DFT results

According to DFT (r2SCAN), monoclinic Sc4Sb2AsTe in P2/m, monoclinic has a Drude plasma energy ħΩ_p of 3.46 eV, a Fermi velocity vF (rms) of 6.22 ×10⁵ m/s, an electrical resistivity times electron MFP of 25.7 ×10⁻¹⁶ Ω m², a smallest intraband plasma frequency of 3.39 eV, a max. plasma freq. of 3.52 eV and a ρλ product along the best axis of 25.2 ×10⁻¹⁶ Ω m².
According to r²SCAN+rVV10, orthorhombic LaAsTe in Pnma, orthorhombic has a magnetic moment per atom of 0.00 Bohr magnetons per atom.
At the BEEF-vdW level, B2 nickel monoaluminide in Pm-3m, cubic shows a mean atomic volume of 12.2 Å³ per atom. Measurements on it find a volume of 11.96 Å³/atom (diffraction).
According to DFT (r2SCAN), trigonal CdHgZn4Te6 in P3m1, trigonal has a calculated band-gap energy of 0.81 eV.
At the DFT (r2SCAN) level, Na5InO4 in Pbca shows an n-type DOS effective mass of 0.38 m_e, an effective density of states in the conduction band at 300 K of 5.9e+18 cm^-3, an energy offset of the second conduction band from the first of 1.43 eV, a hole effective mass mh* of 39 m_e, an effective hole mass for density of states calculations of 24 m_e and an effective density of states at the valence band edge at 300 K of 2.9e+21 cm^-3.
At the DFT (r2SCAN) level, monazite samarium(III) phosphate (300 K) shows a lattice contribution to the thermal conductivity parallel to a of 4.0 W/(m K), a lattice contribution to the b-axis thermal conductivity of 3.5 W/(m K) and a lattice thermal conductivity κl in the c direction of 3.6 W/(m K). In the lab, SmPO4 (P21/c) shows a thermal conductivity of 2.87 W/(m K) (polycrystal, 298 K, from thermal diffusivity).
According to r²SCAN+rVV10 shifted to the HSE06 gap, tetragonal K2RaSnTe4 in I-42m, tetragonal has a calculated absorption threshold measured from the band-gap energy of 0.72 eV, a photon energy at which the direct absorption coefficient reaches 10 μm⁻¹ of 2.55 eV, a 589 nm absorption coefficient due to k-conserving transitions of 0.35 per μm and an ideal solar cell efficiency η (thickness L = 0.5 μm, direct absorption) of 12.8 %.
At the DFT (r2SCAN) level, hexagonal PaRuP in P-6m2, hexagonal shows a calculated Eg^SOC of 0.00 eV.
According to r²SCAN+rVV10, trigonal KAgTeBr6 in P312, trigonal has a mean atomic volume of 34.2 Å³ per atom.
According to DFT (r2SCAN), the (101) surface of tetragonal TmPd2Si2 in I4/mmm, tetragonal (Tm termination above Pd) has a work function of 2.73 eV.
According to r²SCAN+rVV10 shifted to the HSE06 gap, tetragonal Rb2KHg2Cl7 in I4/mmm, tetragonal has a calculated absorption threshold measured from the band-gap energy of 1.37 eV, a photon energy at which the direct absorption coefficient reaches 10 μm⁻¹ of 3.52 eV, a 589 nm absorption coefficient due to k-conserving transitions of 0.00 per μm and an ideal solar cell efficiency η (thickness L = 0.5 μm, direct absorption) of 2.1 %.
At the DFT (r2SCAN) level, palladium substituting for nickel (Pd_Ni) (16-fold site) in AuBe5-type UNi5 (1 of 20 replaced) (remark: doubtful: the cells may be in different spin or electronic states, so their differences needn't come from the stated change) shows a total spin magnetic moment of the cell of 0.148 μ_B.
At the r²SCAN+rVV10 level, monoclinic Nb2Se9 in C2/c, monoclinic shows a nearest-neighbour Se–Se distance of 2.32 angstrom and a shortest Nb–Se distance of 2.63 angstrom.
According to DFT (r2SCAN), orthorhombic In3O2F5 in Pnma, orthorhombic (600 K) has a lattice contribution to the thermal conductivity parallel to a of 2.4 W/(m K), a lattice contribution to the b-axis thermal conductivity of 1.6 W/(m K) and a lattice thermal conductivity κl in the c direction of 1.8 W/(m K).
According to r²SCAN+rVV10, MgCdSn2As4 in I-4 (at 600 K) has a κL of 3.3 W/(m K), an isotope-pure lattice thermal conductivity (LTC) of 3.3 W/(m K), a lattice thermal conductivity at a grain size of 100 nm of 1.8 W/(m K), a lattice heat diffusivity of 2.2 mm²/s, a constant-volume volumetric heat capacity ρc_v of 1.48 MJ/(m³ K) and an anharmonic linewidth/frequency (heat-capacity-weighted, %) of 2.5.
According to DFT (r2SCAN), rhombohedral Y2Co3Ge in R-3m, rhombohedral has a magnetization of 0.44 T and a degree of spin polarisation at the Fermi energy of -13 %.